Calculated properties

At the PBE level, Si4GeC3 (P-43m) shows a ΔE$_{mix}$ vs. F-43m SiC and F-43m SiGe of 403.6 meV/atom.

According to r2SCAN, CsV$_{3}$Bi$_{4}$Te (P6/mmm, hexagonal) has a max. atomic moment of 1.90 μ_B and an unsigned degree of spin polarisation at E$_{F}$ of 4 %.

At the phonons alone in r2SCAN, at 300 K level, CsRu2P2 (I4/mmm) shows an electron λ$_{mfp}$ (300 K, r2SCAN) of 11.2 nm.

According to PBE, CaBeF$_{4}$ (I4$_{1}$/a, tetragonal) has a calculated density of 3.06 g/cm3, a formation energy with respect to competing phases of 31 meV/atom and an E$_{coh}$ per atom of 5.30 eV per atom.

At the r2SCANh level, YGaO$_{2}$ (R3m, rhombohedral) shows a ΔE$_{f}$ of -2.40 eV per atom.

According to r2SCAN, CaHF (P4/nmm, tetragonal) has a ΔE$_{f}$ of -2.44 eV per atom.

According to r2SCAN+U, MnPtF$_{6}$ (Fm-3m, cubic) has a max. atomic moment of 4.12 μ_B, a saturation magnetic polarisation J$_{s}$ of 0.00 T and a magnetic energy difference ΔE = E$_{other}$ − E$_{FM}$ (lowest-energy other order) of -21 meV per magnetic atom.

According to PBEsol, tetragonal Pt$_{2}$Si (pressurized to 6 GPa) has a lattice parameter a of 3.903 Å, a lattice constant c of 5.879 Å, a calculated density of 15.51 g/cm3, a mean nearest-neighbor separation of 2.443 Å, a smallest first-neighbour distance of platinum of 2.443 Å and a longest Pt–neighbour distance in the first coordination sphere of 2.940 Å. In the lab, Pt2Si (I4/mmm) at ambient pressure shows a density of 16.268 g/cm³ (X-ray). In the lab, Pt2Si (ZrH2 type, I4/mmm) at ambient pressure shows a = 3.93, c = 5.92 Å.

At the r2SCAN level, Sn4SbSe3 (Pm-3m) shows a V/N of 27.6 Å3/atom.

According to r2SCAN+rVV10, KBa$_{2}$InS$_{4}$ (Cmc2$_{1}$, orthorhombic) has a total magnetic moment per atom of 0.00 μB per atom.

According to HSE06@PBE, NaNO$_{2}$ (Imm2, orthorhombic) ((010) biaxial strain, ε = -1%) has a calculated electronic band gap of 4.33 eV. In the lab, unstrained NaNO2 (Imm2) shows an optical gap of 3.14 eV (293.15 K, optical absorption edge).

According to PBE, MgH$_{2}$P$_{2}$O$_{5}$ (Ama2, orthorhombic) has a calculated min. direct gap of 5.98 eV.